Computed values

- Br6CuOs in No. 12: r2SCAN+U+rVV10 Curie Weiss temperature -143 K
- AlCoGa4 in No. 140: DFT (r2SCAN) ratio of the second-greatest to the greatest of the three principal plasma energies 0.84, share of sunlight that a flat surface absorbs 40 %, transmittance of daylight through a film 10 nm thick 10 %, plasmonic quality −ε1/ε2 at 633 nm 0.00, reflectance at 633 nm 62 %, contrast of the reflectance between polarisations at 633 nm 5 points
- CuCl2 in Pnma: r2SCAN+rVV10 shear modulus 14 GPa, Young's modulus 35 GPa
- Ir6Al2B in Fm-3m: DFT (r2SCAN) calculated band gap 0.00 eV
- LaO9Ta3 in No. 12, substitutional nitrogen on the oxygen site, site 8j at 0.01 0.24 0.77: r2SCAN with HSE06 band edges (remark: further charges may be stable) transition level above valence band (+3/+2) 1.07 eV, transition level below conduction band (+3/+2) 2.73 eV, transition level above valence band (+2/0) 1.42 eV, transition level below conduction band (+2/0) 2.37 eV, transition level above valence band (0/-1) 1.61 eV, transition level below conduction band (0/-1) 2.18 eV
- black orthorhombic caesium lead triiodide: hybrid DFT (HSE06) volume 49.7 Å³/atom; vs observed: volume = 44.51 Å³/atom (295 K, diffraction)
- Ag2O12P4Sr in No. 125, Sr 3d5/2: hybrid DFT (HSE06) binding energy from the valence band top 130.49 eV
- LaS3Sc in No. 62: DFT (r2SCAN) electron density of states mass 1.3 m_e, effective density of conduction states at 300 K 3.7e+19 per cm³, distance to the next conduction band 0.08 eV, hole mass 0.59 m_e, hole density of states mass 0.68 m_e, effective density of valence states at 300 K 1.4e+19 per cm³
- BCaPt2Rh in No. 123: DFT (r2SCAN) field gradient Vzz (Ca) -0.06 ×10²¹ V/m², field gradient's asymmetry (Ca) 0.00, quadrupole coupling size (Ca) 0.056 MHz, highest NQR line (Ca) 0.012 MHz, field gradient Vzz (Rh) 1.44 ×10²¹ V/m², field gradient's asymmetry (Rh) 0.00
- AgAu2 in No. 62: DFT (r2SCAN) resistivity times mean free path along worst axis 12.8 ×10⁻¹⁶ Ω m²
- Hf3In3Nb2 in No. 71: DFT (r2SCAN) plasma frequency 2.65 eV, rms Fermi velocity 2.85 ×10⁵ m/s, resistivity times mean free path 21.5 ×10⁻¹⁶ Ω m², lowest plasma frequency 2.47 eV, highest plasma frequency 2.86 eV, resistivity times mean free path along best axis 18.5 ×10⁻¹⁶ Ω m²
- Ca2RuSi2 in C2/m: DFT (r2SCAN) elastic constant (C46) 1.0 GPa
- Zn2SiAs3 in Imm2: DFT (r2SCAN) mean interband ε2 from 800 to 2500 nm 6.1
- Se2Te in No. 166: r2SCAN+rVV10 exfoliation energy 18.8 meV/Å², exfoliation energy 84 meV/atom, exfoliation energy from a better stacking 20.4 meV/Å²
- zinc-blende magnesium monosulfide, sulfur self-interstitial: r2SCAN with HSE06 band edges zero phonon line (hole capture at charge -2) 3.46 eV, relaxation energy (hole capture at charge -2) 0.82 eV, mean phonon energy (hole capture at charge -2) 34 meV, lower bound on the Huang Rhys factor (hole capture at charge -2) 24.4, classical barrier to nonradiative capture (hole capture at charge -2) 2.12 eV, emission peak if radiative (hole capture at charge -2) 2.64 eV
- Au3ZnSb2 in I4/mmm: DFT (r2SCAN) mean Bader charge (Au) -0.58 e, mean Bader charge (Zn) 0.58 e, mean Bader charge (Sb) 0.58 e
- Pt6Ga8Al in R-3: DFT (r2SCAN) mean Bader basin volume (Pt) 22.3 Å³, mean Bader basin volume (Ga) 13.1 Å³, mean Bader basin volume (Al) 5.8 Å³
- Ir2Sn3 in No. 194: DFT (r2SCAN) shear modulus 54 GPa, Young's modulus 145 GPa
- Ge6Se3SnTe4 in No. 160, +0.75% biaxial strain in the (0001) plane: r2SCAN+rVV10 (remark: doubtful) mean electron effective mass 0.20 m_e
- zinc-blende GeSi in No. 216: r2SCAN+rVV10 density 3.95 g/cm³, energy above competing phases 13 meV/atom, cohesive energy 4.43 eV/atom
- MoO28Si8Y7 in No. 1: DFT (r2SCAN) (remark: the magnetic order is undecided) largest atomic moment 1.72 μB, magnetisation 0.06 T, lead of parallel spins over the best other order 0.0 meV per magnetic atom
- Sn2TeS6 in P-31m: r2SCAN+rVV10 energy above hull 38 meV/atom, cohesive energy 3.41 eV/atom, density 4.32 g/cm³, formation energy with spin-orbit coupling -0.301 eV/atom
- ClIMn in No. 14: r2SCAN+U+rVV10 electron mass (along c) 1.0 m_e, electron mass (along b) 1.3 m_e
- valentinite (antimony sesquioxide), substitutional aluminum on the antimony site, in the growth that favours it most: r2SCAN with HSE06 band edges (remark: further charges may be stable) formation energy with Fermi level at valence band top (charge 0) 1.52 eV, formation energy with Fermi level at valence band top (charge -1) 4.70 eV, formation energy with Fermi level at valence band top (charge -2) 6.88 eV
- AlNb8 in No. 69, neutral vacant aluminum site, 36-atom cell: hybrid DFT (HSE06) density of states within about 0.4 eV of the Fermi level 0.888 states/eV per atom
- Pt2RhZn8 in No. 71: DFT (r2SCAN) permittivity at 633 nm (ε1) -4.4, permittivity at 633 nm (ε2) 16
- BaPt4Ga in F-43m: DFT-PBEsol lowest optical phonon at the zone centre (negative if imaginary) 19.59 cm⁻¹
- Pm-3m ZrRh3(110) on Cm ScAl3N4(010) [wurtzite (11-20)]: r2SCAN+rVV10 with HSE06 band edges (remark: this method failed a lab check: a barrier's change between two metals on one substrate) electron barrier 2.57 eV, hole barrier 2.47 eV
- AsSb3Se4Te2 in No. 6: r2SCAN+D3(BJ) hole mass (harmonic mean over directions) 0.234 m_e
- Fe2Ga2S5 in P63/mmc, (0001) surface, ending in S over Ga: r2SCAN+rVV10 work function 4.18 eV
- CdZn7Se2Te6 in Pmm2, -1.6% biaxial strain in the (010) plane: DFT-PBEsol (remark: doubtful) static dielectric constant 11.4
- Sb2(SO4)3 (antimonous sulfate) in No. 14: DFT (r2SCAN) elastic constant (C11) 77.9 GPa, elastic constant (C12) -2.7 GPa, elastic constant (C13) 18.1 GPa, elastic constant (C22) 53.2 GPa, elastic constant (C23) 13.6 GPa, elastic constant (C33) 53.6 GPa